KCaH3 (Pnma, orthorhombic); r2SCAN; density ρ 1.56 g/cm³; formation energy with respect to competing phases 34 meV per atom; E_coh 2.47 eV per atom
Cs2HgI4 (P2_1/m, monoclinic); HSE06; calculated smallest direct gap 2.83 eV
ScGaN2 (P-4m2, tetragonal); PW91+SOC; average volume per atom 13 Å3/atom
MoCo2Ag (P4/mmm, tetragonal); PBE; density of states within about 0.2 eV of the Fermi energy 1.263 states/eV per atom; average electron speed at the Fermi level 2.327 10⁵ m/s
MnTi2O4 (Fd-3m, cubic); r2SCAN; average volume per atom 11 Å3/atom
Zr5Ti9S28 (C2/m, monoclinic); r2SCAN+rVV10; static k value 69
K3CrF6 (Fm-3m); r2SCAN+U; total magnetic moment per atom 0.3 Bohr magnetons per atom
2H-ZnS, uniaxial strain ε = +1.6% along [0001]; SevenNet-0 (machine-learned potential); strain-induced change in total energy 1.592 meV per atom; stress along the uniaxial loading direction (positive for tension) 1.590 GPa
Rb2CuCoBr6 (I4/mmm, tetragonal); r2SCAN+rVV10; density ρ 4.64 g/cm³; formation energy with respect to competing phases 27 meV per atom; E_coh 3.07 eV per atom
Ga2(HPO3)3 (P1, triclinic); PBE; calculated bandgap energy 5.1 eV
CdF2 (Pbcn, orthorhombic); PBE; static k value 8 [observed: CdF2 (cubic fluorite, Fm-3m): static permittivity = 8 (radio-frequency impedance)]
InTe, two-dimensional (2D) nanosheet, bilayer, 180° twist, Te on top of Te; PET-OMat-S+D3(BJ) (machine-learned potential); interlayer binding energy of the bilayer 0.177 J/m2
Pb2ScNbO6 (P4/mmm, tetragonal); SevenNet-0+D3(BJ) (machine-learned potential); heat of formation -2.3 eV per atom
CoAsS (P2_13, cubic); PET-OMAD-S (machine-learned potential); average volume per atom 14 Å3/atom [observed: CoAsS (Pca21): volume = 14.51 Å³/atom (diffraction)]
BaAlGeF (P3m1, trigonal); r2SCAN+rVV10 with independent particles and HSE06's gap, where absorption reaches 1 per μm (remark: by direct transitions alone, 0.82 eV above the indirect gap); photon energy at which the absorption coefficient reaches 1 μm⁻¹ 1.75 eV
SrSn3 (Pm-3m, cubic); r2SCAN; α_sol (flat surface) 18 %; −ε1/ε2 at 633 nm 1.68; R at 633 nm 84 %; visible light transmittance of a 10 nm thick film 21 %
SrSn3O4 (P-62c, hexagonal); HSE06; calculated bandgap energy 2.4 eV
UTa4N4 (I4/m); r2SCAN; density ρ 14.96 g/cm³; formation energy with respect to competing phases 62 meV per atom; E_coh 7.52 eV per atom; electronic DOS g(EF) 0.45 per eV per atom
Na2ZnGeS4 (I-4, tetragonal); DD-r2SCANH with spin-orbit coupling; calculated bandgap energy 4.5 eV
ZnGe2HfO5 (P3m1, trigonal); MACE-MPA-0 (machine-learned potential) (remark: doubtful: it includes the strain energy of another functional's geometry); heat of formation -1.9 eV per atom
CdZn2S3 (P3m1, trigonal); PBEsol; minimum optical phonon frequency ω_min at the Γ point (imaginary modes negative) 43.19 cm^-1; lattice thermal conductivity (κxx + κyy + κzz)/3 at 300 K 10.51 W m-1 K-1; basal-plane (⊥ c) lattice thermal conductivity at T = 300 K 11.03 W m-1 K-1; c-axis κ_lat at 300 K 9.483 W m-1 K-1; Tr(κL)/3 at 300 K with zero isotopic mass variance 11.12 W m-1 K-1
B1 LuS; r2SCAN; density of states within about 0.2 eV of the Fermi energy 0.401 states/eV per atom; average electron speed at the Fermi level 9.731 10⁵ m/s; Drude ħω_p (rms average over x, y and z) 7.387 eV; ⟨ρλ⟩ (orientational average) 9.308 10⁻¹⁶ Ω m²
MgO (Fm-3m); GW (G₀W₀@LDA); calculated bandgap energy 7.5 eV [observed: band gap = 7.6 eV]
CdCl2 (R-3m, rhombohedral), two-dimensional (2D) nanosheet, 5 monolayers; PBE+D3(BJ); cleaving energy 0.2 J/m2